First-principles data

DFT (PBEsol) run on Mg2PbZnTe4 (Pm) finished: calculated smallest direct gap = 1.375 eV
GW (G0W0@r2SCAN) run on Rb2SBr4 (I4/mmm), +4.5% shear strain between [100] and [001] finished: calculated smallest direct gap = 4.407 eV
hybrid DFT (HSE06) run on NaGeSb (P63mc), +1% biaxial strain in the (0001) plane finished: calculated smallest direct gap = 0.726 eV, energy relative to the unstrained cell = 1.494 meV/atom, mean in-plane stress, positive in tension = 0.831 GPa
DD-r2SCANH run on RuO4 (C2/c), -1% biaxial strain in the (001) plane finished: calculated smallest direct gap = 4.705 eV
DFT (PBEsol) run on Lu2O2Se (P-3m1) finished: calculated smallest direct gap = 2.057 eV
DFT (r2SCAN) run on MgCd3O4 (P-43m), +1.5% uniaxial strain along [110], other dimensions held finished: calculated smallest direct gap = 0.857 eV
DD-PBE0 run on NaAlSbH (P63mc) finished: calculated smallest direct gap = 2.891 eV
hybrid DFT (HSE06) run on Hg4P2BrCl (I-4) finished: calculated smallest direct gap = 1.596 eV
DD-RSH-CAM run on Ga3AlN4 (P-43m), +1.6% uniaxial strain along [001] finished: calculated smallest direct gap = 4.013 eV; vs measured: Ga3AlN4 (alloy, P63mc): band gap 3.95 eV (film, 106 nm, 300 K, spectroscopic ellipsometry)
HISS+SOC run on SnSe (P21/m), -1% uniaxial strain along [100] finished: calculated smallest direct gap = 1.102 eV; vs measured: unstrained SnSe (orthorhombic, Pnma): smallest direct gap 1.2 eV (300 K)
hybrid DFT (HSE06) run on La2TaNbO8 (P2) finished: calculated smallest direct gap = 5.374 eV, hole mass (harmonic mean over directions) = 1.777 m_e
hybrid DFT (HSE06) run on KHf2N3 (P-3m1) finished: calculated smallest direct gap = 3.590 eV
optB88-vdW run on InSiTe3 (P-31m), -2.4% uniaxial strain along [1-100] finished: calculated smallest direct gap = 0.624 eV
hybrid DFT (HSE06) run on HfSnO4 (Cmmm), -0.75% biaxial strain in the (100) plane finished: calculated smallest direct gap = 4.197 eV
DFT (r2SCAN) run on RbScGaF7 (Amm2), -1.2% uniaxial strain along [001] finished: calculated smallest direct gap = 5.860 eV
HISS+SOC run on WMoS3Se (Pmc21) finished: calculated smallest direct gap = 2.023 eV